Simulation summary

1. K2PdC2 in P-3m1: DFT-HSE06 computed electronic band gap 2.27 eV; vs measured: optical gap 2.55 eV (at the absorption edge's inflection point, at an unstated temperature, by diffuse reflectance, on a powder)
2. antimony(0001)/fluorite-type cadmium fluoride (110): r2SCAN+rVV10 with HSE06 band edges n-type SBH 1.60 eV
3. ZrNa$_{2}$I$_{6}$ in R$\bar{3}$: r2SCAN shifted to the HSE06 gap + SOC computed offset of the absorption onset above the band gap 0.12 eV, threshold energy for direct absorption of 10 per micrometer 2.71 eV, direct contribution to the absorption coefficient at 589 nm 0.00 per μm, ideal solar conversion efficiency of a 0.5 micron thick PV cell without phonon-assisted absorption 13.0 %
4. P63/m Si3N4(10-10) on R-3m Sb2Te3(0001): r2SCAN+rVV10 W$_{sep}$ 0.758 J/m², shortest film–substrate distance 2.08 Å, interface dipole barrier 1.66 eV
5. Sr3Ga8 in Immm: DFT-r2SCAN plasma energy 3.69 eV, √⟨v_F²⟩ 6.29 ×10⁵ m/s, ρλ 24.9 ×10⁻¹⁶ Ω m², lowest plasma frequency ω$_{p}$ 1.90 eV, max. plasma freq. 4.36 eV, resistivity × MFP along the best axis 18.5 ×10⁻¹⁶ Ω m²
6. UGa$_{2}$TlBr$_{8}$ in P2/m: r2SCAN+rVV10 b-axis electron effective mass 12 m₀, electron effective mass at 11° from the normal to the bc plane 14 m₀
7. AlGa$_{6}$YN$_{8}$ in P$\bar{4}$2m: WC heat of formation -0.94 eV atom⁻¹
8. P6$_{3}$/mmc molybdenum disulfide (0001)/P6$_{3}$mc cadmium sulfide (0001)B interface, lattice match 2: r2SCAN+rVV10 W$_{sep}$ 0.398 J/m², shortest film–substrate distance 2.57 Å, interface dipole barrier -0.349 eV
9. Bi$_{3}$V in Cmce: r2SCAN+rVV10 net spin moment 0.00 Bohr magnetons per atom
10. C15 ZrZn2 in Fd-3m: DFT-r2SCAN maximum phonon frequency 264 cm^-1, average phonon frequency 151 cm^-1, Debye temperature from the mean lattice vibrational frequency 289 K, largest phonon band gap 0 cm^-1, vibrational energy at 0 K 28.0 meV atom⁻¹, gravimetric heat capacity at constant volume (298 K) 0.322 kJ/(kg K); vs measured: Debye temperature 327 K (cubic Laves phase, MgCu2 type, polycrystal, calorimetric, at 0 K, zero field)
11. In$_{2}$CuPd$_{9}$ in P4/mmm, neutral Pd vacancy (site 1 of 4), 24-site supercell: DFT-HSE06 electronic DOS in a window of about ±0.4 eV centered on the Fermi energy 0.493 states/eV per atom
12. TiCuInCl$_{6}$ in P312, +1.5% (0001) biaxial strain, out-of-plane dimension fixed: PET-OMAD-S (machine-learned potential) energy difference ΔE with respect to the unstrained lattice 2.261 meV atom⁻¹, mean in-plane stress σ$_{∥}$ (positive = tensile) 0.926 GPa